| Compound | Symmetry | System | Functional | Remark | Result | experimental value |
|---|---|---|---|---|---|---|
| La8As5S3 | R-3m | - | r2SCAN+rVV10 | - | C11 134 GPa; C12 41.0 GPa; C13 56.4 GPa; C33 116 GPa; C44 62.5 GPa; C14 -22.3 GPa | - |
| AuPO4 | I-4 | fixed AuAsO4 cell | HSE06+BSE | - | binding energy of the lowest Q = 0 exciton 1.473 eV; energy of the first bright exciton 1.785 eV | - |
| LaRhAs | P63/mmc | - | TM | - | electronic density of states near the Fermi level (within about 0.2 eV) 0.977 states/eV per atom | - |
| ordered ZnS0.25Se0.75 | P3m1 | pressure: 4.5 GPa | DFT (PBEsol) | - | lowest zone-center optical phonon frequency (negative if imaginary) 39.87 cm-1 | - |
| barium molybdenum oxide (Ba3Mo2O7) | I4/mmm | (100) face, Ba3Mo2O7-terminated, with Ba3Mo2O7 beneath | r2SCAN+U | - | filled surface-state position with respect to the VB maximum 0.31 eV; azimuthally averaged tensile surface stress 1.0 N/m | - |
| ilmenite-type CdGeO3 | - | - | DFT (r2SCAN) | - | lattice thermal conductivity along the most conductive direction at 300 K (dispersion-corrected r2SCAN) 9.58 W m-1 K-1 | - |
| lithium rhodium fluoride (LiRhF4) | Cmmm | - | DFT (PBEsol) | - | average volume per atom 11.4 Å3/atom | - |
| SrRu4Bi12 | Im-3 | - | r2SCAN+rVV10 | - | strontium 4d density of states at the Fermi energy per eV per strontium atom 0.17; ruthenium 4d density of states at the Fermi energy per eV per ruthenium atom 1.15; bismuth 6s density of states at the Fermi energy per eV per bismuth atom 0.017; bismuth 6p density of states at the Fermi energy per eV per bismuth atom 0.63 | - |
| Mg2ZnTe3 | Cc | - | DD-r2SCANH with spin-orbit coupling | - | DD-r²SCANH Eg(min. direct) − Eg(fundamental) 0.00 eV | - |
| SrB2O4 | Pbcn | - | DFT (r2SCAN) | - | me*[001] 0.39 m0; effective electron mass in the b direction 0.60 m0; electron effective mass me* along the a direction 0.67 m0 | - |
| zinc cadmium selenide (ZnCd2Se3) | P3m1 | - | MN12-SX | - | theoretical band gap 1.52 eV | ZnCd2Se3 (alloy, P63mc): band gap 1.99 eV (295 K, photoluminescence) |
| yttrium indium germanide (Y2In3Ge3) | Pmmm | - | DFT (r2SCAN) | - | closest Y–Ge contact distance 3.00 Å; closest In–Ge contact distance 3.03 Å; dNN(In–In) 3.12 Å | - |
| Ti4C2SbAs | P-6m2 | - | PET-OMat-S (machine-learned potential) | - | lowest zone-center optical phonon frequency (negative if imaginary) 90.93 cm-1 | - |
| La6SbSe5 | C2/m | - | r2SCAN+rVV10 | - | average net Bader charge per La atom 1.55 e; average net Bader charge per Sb atom -1.72 e; average net Bader charge per Se atom -1.52 e | - |
| brannerite-type MgV2O6 | - | H at an interstitial site (H_i) | hybrid DFT (HSE06) | - | donor level (+/0) above Ev 2.31 eV; donor level (+/0) below Ec 1.85 eV | - |
| bismuth nickel telluride (BiNi2Te3) | C2/m | - | r2SCAN+rVV10 | - | bismuth 6s density of states at the Fermi energy per eV per bismuth atom 0.015; bismuth 6p density of states at the Fermi energy per eV per bismuth atom 0.31; nickel 3d density of states at the Fermi energy per eV per nickel atom 0.32; tellurium 5s density of states at the Fermi energy per eV per tellurium atom 0.018; tellurium 5p density of states at the Fermi energy per eV per tellurium atom 0.34 | - |
| manganese cobalt phosphide (MnCo5P) | P4/mmm | - | DFT (PBEsol) | - | B0 257 GPa | - |
| Cu(NH3)2Cl2 | Cmcm | - | r2SCAN+U+rVV10 | - | average volume per atom 10.5 Å3/atom | volume 10.67 Å³/atom (diffraction) |
| manganese arsenide (Mn5As4) | Cmc21 | - | DFT (r2SCAN) | - | saturation magnetic polarisation Js 0.28 T; spin polarization at EF 7 % | - |
| Y3CuSiS7 | P63 | Te-for-S substitution (Te_S) (site 1 of 3), site fraction 1/28 | DFT (r2SCAN) | - | substitution energy E_sub 1.81 eV | - |
| Ni3InSn5 intermetallic | C2/m | - | DFT (r2SCAN) | - | Fermi-level density of states 0.28 per eV per atom | - |
| dolomite-type CaSn(BO3)2 | - | Li-for-Ca substitution (Li_Ca) | r2SCAN with HSE06 band edges | further charges may be stable | acceptor level (0/−) above Ev 1.54 eV; acceptor level (0/−) below Ec 4.34 eV | - |
| Pd4Pt5Zn intermetallic | P4/mmm | - | DFT (r2SCAN) | - | ratio of absorption cross-section to particle volume for a small sphere suspended in water at wavelengths of 400 to 700 nm 13 μm²/μm³; ratio of absorption cross-section to particle volume for a small sphere suspended in water at wavelengths of 700 to 1350 nm 2.5 μm²/μm³ | - |
| SrMg6Al2 intermetallic | P4/mmm | - | PET-OMat-S (machine-learned potential) | - | elastic tensor component C44 27.80 GPa; Hill-averaged Poisson ratio 0.295; longitudinal sound velocity vl (polycrystalline) 5.220 km s⁻¹; S-wave velocity of the polycrystalline material 2.817 km s⁻¹; Debye temperature from elastic wave velocities 322.2 K | - |